First-principles data

V3Te4 (space group C2/m)
functional: r2SCAN
energy above the convex hull: 0.0 meV atom⁻¹
cohesive energy: 3.89 eV per atom
DOS(E_F): 0.60 per eV per atom
Sommerfeld constant without mass enhancement: 9.94 mJ/(mol K²)
mass density: 6.42 g/cm3
energy of formation including the spin-orbit interaction: -0.588 eV per atom

spinel MoAg2O4
functional: r2SCAN
molar heat capacity at constant volume at 50 K: 56.7 J/(mol K)
molar heat capacity at constant volume at 100 K: 93.1 J/(mol K)
molar heat capacity at constant volume at 200 K: 126.7 J/(mol K)
molar heat capacity at constant volume at 298 K: 142.8 J/(mol K)
molar heat capacity at constant volume at 600 K: 163.8 J/(mol K)
molar heat capacity at constant volume at 1000 K: 170.1 J/(mol K)
observed: heat capacity 146.2 J/(mol K) (298.15 K, low-temperature calorimetry)

MgSrBaAsP (space group Cmc21)
functional: r²SCAN+rVV10
vib. entropy (50 K): 22.0 J/(mol K)
vib. entropy (100 K): 65.0 J/(mol K)
vib. entropy (200 K): 133.5 J/(mol K)
vib. entropy (298 K): 179.0 J/(mol K)
vib. entropy (600 K): 263.5 J/(mol K)
vib. entropy (1000 K): 326.5 J/(mol K)

SrRu4Ge6 (space group I-42m)
functional: r2SCAN
energy above the convex hull: 106 meV atom⁻¹
cohesive energy: 4.88 eV per atom
DOS(E_F): 0.30 per eV per atom
Sommerfeld constant without mass enhancement: 7.7 mJ/(mol K²)
mass density: 7.85 g/cm3

AgBaSeF (space group P4/nmm)
functional: r2SCAN
vib. entropy (50 K): 29.2 J/(mol K)
vib. entropy (100 K): 71.2 J/(mol K)
vib. entropy (200 K): 129.6 J/(mol K)
vib. entropy (298 K): 166.8 J/(mol K)
vib. entropy (600 K): 235.2 J/(mol K)
vib. entropy (1000 K): 286.0 J/(mol K)

ScY3La2 (space group C2/c)
functional: r2SCAN
energy above the convex hull: 94 meV atom⁻¹
cohesive energy: 3.95 eV per atom
DOS(E_F): 1.14 per eV per atom
Sommerfeld constant without mass enhancement: 16.14 mJ/(mol K²)
mass density: 4.86 g/cm3

IrOs2Nb (space group P4/mmm)
functional: r2SCAN
energy above the convex hull: 24 meV atom⁻¹
cohesive energy: 7.75 eV per atom
DOS(E_F): 0.81 per eV per atom
Sommerfeld constant without mass enhancement: 7.64 mJ/(mol K²)
mass density: 18.6 g/cm3
energy of formation including the spin-orbit interaction: -0.308 eV per atom

GaCoMnNb (space group F-43m)
functional: PBEsol+DMFT
linear specific heat coefficient γ: 1.464 mJ/(mol K²)

Cr2WV (space group Fm-3m)
functional: r2SCAN
wavenumber of the lowest-lying optical phonon at the Brillouin zone centre (negative if imaginary): 235.4 cm-1
orientation-averaged linear thermal expansion coefficient α_L(300 K): 5.614 ×10⁻⁶ K⁻¹
Grüneisen parameter at room temperature: 1.584
heat capacity at room temperature under constant pressure: 91.00 J/(mol K)
entropy at 298.15 K: 97.44 J/(mol K)

RhNi3Pt (space group Cm)
functional: PBEsol+DMFT
linear specific heat coefficient γ: 42.220 mJ/(mol K²)

Ti2HfN4 (space group Cmcm)
functional: PET-MAD, harmonic, at constant volume, on a structure that the potential relaxed and DFT didn't
harmonic phonon heat capacity at 298 K calculated with a machine-learned potential: 127.4 J/(mol K)

TiSi3O8 (space group P2/m)
functional: PET-OMAD-S (machine-learned potential)
wavenumber of the lowest-lying optical phonon at the Brillouin zone centre (negative if imaginary): 147.1 cm-1
orientation-averaged linear thermal expansion coefficient α_L(300 K): 5.204 ×10⁻⁶ K⁻¹
Grüneisen parameter at room temperature: 1.342
heat capacity at room temperature under constant pressure: 187.6 J/(mol K)
entropy at 298.15 K: 129.2 J/(mol K)